* lanthanum vanadium oxide (LaV3O9) [P2_1/m], Mg_La center, growth conditions giving the lowest defect formation energy: r2SCAN with HSE06 band edges (remark: further charges may be stable) formation energy E_f of the defect with charge +1 for a Fermi level at the top of the valence band 1.54 eV, formation energy E_f of the defect with charge -1 for a Fermi level at the top of the valence band 4.27 eV
* LiNiSi2O6 pyroxene [P2_1/c]: r2SCAN+U shear elastic modulus 55 GPa, Young modulus 138 GPa
* La3Ni2Sn2 intermetallic [Immm]: r2SCAN resistivity–mean free path product along the worst axis 68.6 ×10⁻¹⁶ Ω m²
* monoclinic HfO2 [P2_1/c], Sc_Hf–Sn_Hf complex: r2SCAN charge-state transition level (-3/-1) referenced to the VBM 3.96 eV
* titanium copper oxide (Ti4CuO2) [Cmcm]: r2SCAN mass density 5.69 g cm⁻³, formation energy ΔEcp relative to the most competing phases 50 meV atom⁻¹, cohesive energy 5.71 eV/atom, electronic density of states at the Fermi level N(EF) 0.55 per eV per atom
* SiC, sulfur interstitial migration, 3C, net charge 0: RPA+ on r2SCAN's orbitals (remark: r2SCAN's barrier changed by +0.32 eV from the smaller supercell to the larger, so it may not be converged in the cell's size; this method missed its lab check) migration energy barrier for 3D percolation 1.40 eV
* Al2Se3 [Cc], Al on Se's site, site 4a at 0.15 0.25 0.89: r2SCAN+rVV10 with HSE06 band edges (remark: further charges may be stable) ZPL (h⁺ capture at q = -1) 1.64 eV, E_rel (h⁺ capture at q = -1) 0.41 eV, average phonon energy for hole capture in charge state -1 36 meV, lower limit of the Huang-Rhys parameter for hole capture at q = -1 11.3, classical activation energy for non-radiative capture of a hole by the defect with charge -1 0.93 eV, luminescence peak if a centre of charge -1 captures a hole radiatively 1.23 eV
* Cs2(C6HO4Cl2)2(C6H2O4Cl2)·6H2O [P-1]: r2SCAN+rVV10 ⟨V_Bader⟩(Cs) 35.7 Å^3, ⟨V_Bader⟩(H) 1.6 Å^3, ⟨V_Bader⟩(C) 7.2 Å^3, ⟨V_Bader⟩(O) 16.8 Å^3, ⟨V_Bader⟩(Cl) 27.2 Å^3
* zirconium nickel boride (ZrNi2B2) [Cmc2_1]: r2SCAN resistivity–mean free path product along the worst axis 14.9 ×10⁻¹⁶ Ω m²
* Ti2Mo2N3 [I4/mmm]: PET-OMat-S (machine-learned potential) minimum optical phonon frequency ω_min at the Γ point (imaginary modes negative) 96.08 cm^-1
* La3RhCu2In3 intermetallic [P-62m]: r2SCAN minimum rhodium–indium bond distance d_min 2.85 Å, minimum copper–indium bond distance d_min 2.88 Å, minimum lanthanum–rhodium bond distance d_min 3.05 Å
* Mn2P5O16 [P2/c]: r2SCAN+U cell volume per atom 13.3 Å³/atom
* TaPd8Al2 intermetallic [C2/m]: r2SCAN interband part of Im ε(ω) at a photon energy of 0.5 eV 88, interband part of Im ε(ω) at a photon energy of 0.75 eV 47, interband part of Im ε(ω) at a photon energy of 1 eV 34, interband part of Im ε(ω) at a photon energy of 1.25 eV 27, interband part of Im ε(ω) at a photon energy of 1.5 eV 25, interband part of Im ε(ω) at a photon energy of 2 eV 25
* Zn12In intermetallic [I4/mmm]: r2SCAN formation enthalpy 0.07 eV/atom
* strontium nickel silicide (Sr2Ni2Si) [R-3m]: r2SCAN+rVV10 lightness in the CIE L*a*b* color space 70, CIE 1976 a* coordinate 9, b* value -4, C* (CIELAB color) 10
* NbCo4Al intermetallic [F-43m]: PET-OMat-S (machine-learned potential) cell volume per atom 12.2 Å³/atom
* AlSiP3 [Pnma], S on P's site, site 4c at 0.11 0.25 0.09: r2SCAN with HSE06 band edges charge-state transition level (0/+1) referenced to the VBM 0.86 eV, charge-state transition level (0/+1) under the CBM 0.01 eV
* Mn4Ga3Ge [P4/mmm], (111) surface: r2SCAN surface energy per unit area 1.24 J/m^2
* erbium chloride (ErCl3) [C2/m]: optB86b-vdW formation enthalpy -2.50 eV/atom; vs expt.: formation enthalpy = -998.7 kJ/mol (298 K)
* strontium ruthenium oxide (SrRu2O6) [P-31m]: PBEsol+U (remark: without LO-TO splitting) maximum zone-center phonon frequency (no LO-TO splitting) 651 cm^-1; vs expt.: highest zone-centre phonon = 632.5 cm⁻¹ (layered hexagonal, Ru honeycomb, powder, 300 K, polarized Raman)
* Ho (10-11) [P6_3/mmc]/SrZrN2 (10-14) [R-3m] interface: r2SCAN+rVV10 shortest distance across the interface 2.21 Å, dipole-induced potential shift at the interface 1.19 eV
* MoSi2 (001) [I4/mmm]/AlSb (110) [F-43m] interface: r2SCAN+rVV10 shortest distance across the interface 2.46 Å, dipole-induced potential shift at the interface -0.0890 eV
* RbBr6Cl [P1]: r2SCAN+rVV10 mean atoms-in-molecules (AIM) charge on Rb 0.87 e, mean atoms-in-molecules (AIM) charge on Br -0.08 e, mean atoms-in-molecules (AIM) charge on Cl -0.37 e
* barium nickel bismuth oxide (BaNiBiO6) [P312], using the BaPtBiO6 cell parameters: r2SCAN minimum optical phonon frequency ω_min at the Γ point (imaginary modes negative) 61.55 cm^-1
* zirconium aluminum germanide (Zr2Al5Ge) [Cmmm], (101) face: r2SCAN surface energy per unit area 1.48 J/m^2
* strontium yttrium aluminum sulfide (Sr2YAlS5) [Cmc2_1]: r2SCAN effective mass of holes in the b direction 0.49 m_0, effective hole mass parallel to a 2.5 m_0, hole effective mass along the c axis 3.3 m_0
* TiCrAs2 [Pmc21]: HSE06 magnetization M 0.78 Bohr magnetons per atom
* magnesium zinc oxide (MgZnO2) [P4/mmm], 15 GPa: r2SCAN ΔV/V0 -6.887 %
* SrNi2Te3O8Cl2 [P21/c]: r2SCAN+U+rVV10 me* (3° from [001]) 2.7 m_0, effective electron mass in the b direction 8.0 m_0, electron effective mass at 3° from the normal to the bc plane 12 m_0
* Rb4NpI7 [C2/m]: r2SCAN+U volume magnetization μ0M 0.069 T
* CaPbGe2O6 [Fm-3m]: r2SCAN isotropic shear modulus μ (Hill approximation) 128.5 GPa, polycrystalline Young's modulus (Hill) 317.5 GPa, C11 329.6 GPa, C12 135.1 GPa, C44 154.9 GPa
* platinum tin selenide (PtSnSe3) [Pnma], (103) face: r2SCAN+rVV10 surface energy per unit area 0.35 J/m^2